Simulation summary

La₂Au₃Si [Fmmm, orthorhombic] was studied in r2SCAN (remark: metallic, and in good metals electrons carry most of the heat), where its ratio of bulk to shear moduli (K/G) equals 3.10, its speed of sound (longitudinal) equals 3.48 km s⁻¹, its shear sound velocity equals 1.65 km s⁻¹, its mean acoustic wave velocity equals 1.86 km s⁻¹, its θ_Debye equals 192 K and its lower limit of lattice thermal conductivity equals 0.46 W/m-K.
Within r2SCAN, ZrNiH [Cmcm, orthorhombic] is found to have an atomic volume of 11.4 Å³/atom. As measured, ZrNiH (Cmcm) has a volume of 11.76 Å³/atom (diffraction).